Computed values

| Crystal | Space group | Functional | Remark | Result | lab value |
|---|---|---|---|---|---|
| RbNaGe2I6 | R3, #146 | HSE06 | - | calculated minimum direct band gap 2.51 eV; calculated Eg (with SOC) 2.38 eV | - |
| NiPtS2 | P42/m, #84 | HSE06 | - | calculated minimum direct band gap 1.07 eV | - |
| PbSnTe2 | R-3m, #166 | HSE06 | - | calculated minimum direct band gap 0.71 eV | - |
| Sr2C6(CO3)F2 | Amm2 | HSE06 | - | calculated minimum direct band gap 0.30 eV | - |
| NiMnO(PO4) | C2/c, #15 | r2SCAN+U | - | calculated minimum direct band gap 0.82 eV | - |
| PdSiBr8 | P-1, #2 | HSE06 | - | calculated minimum direct band gap 1.60 eV | - |
| SnSeS | P21/m, #11 | HSE06 | - | calculated minimum direct band gap 1.77 eV | - |
| Rb2Pt | Fm-3m | HSE06 | - | calculated minimum direct band gap 2.34 eV; mass per unit volume 4.81 g/cm3 | - |
| Rb4Ga4Sn19 | P-43n, #218 | HSE06 | - | calculated minimum direct band gap 1.09 eV | - |
| Pd3S4Cl2 | C2/m | HSE06 | - | calculated minimum direct band gap 1.72 eV | - |
| CsK2As7 | R3 | HSE06 | - | calculated minimum direct band gap 2.27 eV | - |
| 4H-SnSe2 | - | HSE06 | - | calculated minimum direct band gap 1.38 eV | SnSe2 (P-3m1): smallest direct gap 1.62 eV (optical measurement) |
| LiScBr4 | P2, #3 | r2SCAN+rVV10 | - | calculated minimum direct band gap 3.33 eV | - |
| Ge2PoO6 | P-31m, #162 | HSE06 | - | calculated minimum direct band gap 4.16 eV; mass per unit volume 7.38 g/cm3; decomposition energy (negative if stable) -3 meV per atom | - |
| Ba5Nb4O15 | P-3m1 | HSE06 | - | calculated minimum direct band gap 4.16 eV | smallest direct gap 3.9 eV (powder, diffuse reflectance) |
| 3R-ZrCl2 | - | HSE06 | - | calculated minimum direct band gap 2.11 eV | - |
| Hg3AsSe4I | P31c, #159 | HSE06 | - | calculated minimum direct band gap 2.37 eV | - |
| NaHoAl4C4 | P-3m1, #164 | r²SCAN | 4f levels left out | calculated minimum direct band gap 1.32 eV | - |
| Ca2WO5 | P21/c, #14 | HSE06 | - | calculated minimum direct band gap 4.91 eV; mass per unit volume 5.72 g/cm3 | - |
| LiBaCl3 | R-3c, #167 | HSE06 | - | calculated minimum direct band gap 6.32 eV | - |
| cubic Cs3Sb | Fm-3m | HSE06 | - | calculated minimum direct band gap 1.76 eV | Cs3Sb (alloy, Fd-3m): band gap 1.6 eV (300 K) |
| Na9Sm6NbO16 | P2, #3 | HSE06 | 4f levels left out | calculated minimum direct band gap 4.63 eV | - |
| YTiO3Cl | C2/m, #12 | HSE06 | - | calculated minimum direct band gap 4.95 eV | - |
| NaLi2AuS2 | Ibam, #72 | HSE06 | - | calculated minimum direct band gap 3.39 eV; mass per unit volume 4.37 g/cm3; decomposition energy (negative if stable) 13 meV per atom | - |